Crystal  Symmetry  Case  Theory  Cell volume per atom [Å³ per atom]  experimental value
Ba6NiCu  P-31c  -  DFT (r2SCAN)  50.4  -
Y2C electride  R-3m  -  PET-OMATPES (a learned potential that was trained on r²SCAN), at its own relaxed structure and not DFT's  23.2  volume 22.71 Å³/atom (diffraction)
Fe4 Pd5  I4/mmm  -  DFT-PBEsol  13.4  -
Ir3 Sc5  P63/mcm  -  DFT (r2SCAN)  19.1  -
Al2AsSb  I-42d  +2.4% biaxial strain in the (001) plane  PET-MAD-S 1.6 (machine-learned potential)  26.7  -
C3 Ta7  P-3m1  -  DFT (r2SCAN)  14.3  -
Pd1 Se4 Ti1  P2/m  -  r²SCAN+rVV10  21.7  -
Mg1 S6 Zn5  P3m1  -  PET-OMAD-S (machine-learned potential)  19.7  -
Cl4 Cu2 Mn1  I-4  -  DFT-PBEsol  21.3  -
Ca2 Mn1 N3  C2/c  -  DFT (r2SCAN)  13.4  -
Hf1 N4 Sr2 U1  P2/m  -  DFT (r2SCAN)  15.3  -
B3 O5 Rb1  P212121  -  DFT (r2SCAN)  12.5  volume 12.75 Å³/atom (diffraction)
La2 Ni1 Pd1  Amm2  -  DFT (r2SCAN)  24.3  -
Hf2 Nb1 Zn1  P4/mmm  -  hybrid DFT (HSE06)  19.4  -
Ag3 In1  I4/mmm  +1.6% uniaxial strain along [001]  PET-OMAD-S (machine-learned potential)  17.8  unstrained Ag3 In1 (Pm-3m): volume 17.79 Å³/atom (diffraction)
C1 Ge1 Si1  Imm2  +3% uniaxial strain along [100]  hybrid DFT (HSE06)  14.4  -